## ZrPdAgZn (space group F-43m)
r²SCAN results
shear modulus: 18.5 GPa
Young's modulus: 53.1 GPa
Poisson ratio: 0.43
density: 9.07 g/cm³
hydrostatic bulk modulus: 136 GPa
universal anisotropy index: 0.63

## Ca2Pt2Al3Sn (space group Cm)
r²SCAN results
shear modulus: 46.4 GPa
Young's modulus: 115 GPa
Poisson ratio: 0.24
density: 6.80 g/cm³
hydrostatic bulk modulus: 67.5 GPa
universal anisotropy index: 0.67

## Fe5Ni7 (space group C2/m)
r²SCAN results
shear modulus: 67 GPa
Young's modulus: 179 GPa

## spinel Li2NiGe3O8
r²SCAN+U results
shear modulus: 86.9 GPa
Young's modulus: 218 GPa
Poisson ratio: 0.25
density: 5.06 g/cm³
hydrostatic bulk modulus: 148 GPa
universal anisotropy index: 0.54

## YHfRu2 (space group P4/mmm)
r²SCAN results
shear modulus: 75.3 GPa
Young's modulus: 195 GPa
Poisson ratio: 0.29
density: 10.8 g/cm³
hydrostatic bulk modulus: 158 GPa
universal anisotropy index: 0.40

## FeV(PO4)2 (space group P1)
r²SCAN+U results
shear modulus: 29.4 GPa
Young's modulus: 82.7 GPa
Poisson ratio: 0.41
density: 3.42 g/cm³
hydrostatic bulk modulus: 145 GPa
universal anisotropy index: 15

## V2Rh3 (space group Immm)
r²SCAN results
shear modulus: 95.8 GPa
Young's modulus: 255 GPa
Poisson ratio: 0.33
density: 10.1 g/cm³
hydrostatic bulk modulus: 251 GPa
universal anisotropy index: 0.96

## ThO2 (space group Pnma)
r²SCAN results
shear modulus: 70.8 GPa
Young's modulus: 186 GPa
Poisson ratio: 0.32
density: 10.6 g/cm³
hydrostatic bulk modulus: 169 GPa
universal anisotropy index: 0.47
lab value: ThO2 (Fm-3m): Young's modulus = 240 GPa (ceramic, 99.5% pure, not fully dense (9.25 g/cm3)), Poisson's ratio = 0.28 (303 K, density 9700 kg/m3); ThO2 (face-centered cubic, Fm-3m): density = 10 g/cm³ (298 K, x-ray); ThO2 (fluorite, Fm-3m): shear modulus = 96.9 GPa (298 K, extrapolated to zero porosity), bulk modulus = 193 GPa

## GaTa2V2Se8 (space group Imm2)
r²SCAN results
shear modulus: 38.8 GPa
Young's modulus: 95.8 GPa
Poisson ratio: 0.23
density: 6.80 g/cm³
hydrostatic bulk modulus: 60.0 GPa
universal anisotropy index: 0.18

## RbAuBr3 (space group C2/m)
r²SCAN+rVV10 results
shear modulus: 5.9 GPa
Young's modulus: 15.9 GPa
Poisson ratio: 0.35
density: 5.35 g/cm³
hydrostatic bulk modulus: 17.7 GPa
universal anisotropy index: 4.4

## Zr2Ni3CuAl2 (space group P3m1)
r²SCAN results
shear modulus: 75.2 GPa
Young's modulus: 194 GPa
Poisson ratio: 0.29
density: 6.73 g/cm³
hydrostatic bulk modulus: 154 GPa
universal anisotropy index: 0.07

## AlB2-type CrB2
r²SCAN results
shear modulus: 198 GPa
Young's modulus: 461 GPa
lab value: shear modulus = 175 GPa (single crystal, 300 K, rectangular parallelepiped resonance), Young's modulus = 540 GPa

## C4H14F2N2O10P2U2 (space group P-1)
r²SCAN+rVV10 results
shear modulus: 13.6 GPa
Young's modulus: 34.1 GPa
Poisson ratio: 0.26
density: 3.77 g/cm³
hydrostatic bulk modulus: 18.9 GPa
universal anisotropy index: 2.7

## Fe2As3Se (space group Pm)
r²SCAN results
shear modulus: 93.3 GPa
Young's modulus: 219 GPa
Poisson ratio: 0.17
density: 7.31 g/cm³
hydrostatic bulk modulus: 99.8 GPa
universal anisotropy index: 1.7

## Mg2Ir2Sn (space group Immm)
r²SCAN results
shear modulus: 50.5 GPa
Young's modulus: 133 GPa
Poisson ratio: 0.31
density: 10.1 g/cm³
hydrostatic bulk modulus: 103 GPa
universal anisotropy index: 1.7

## Mg3Ni2Si (space group Fd-3m)
r²SCAN results
shear modulus: 69.6 GPa
Young's modulus: 169 GPa
Poisson ratio: 0.21
density: 4.09 g/cm³
hydrostatic bulk modulus: 98.0 GPa
universal anisotropy index: 0.02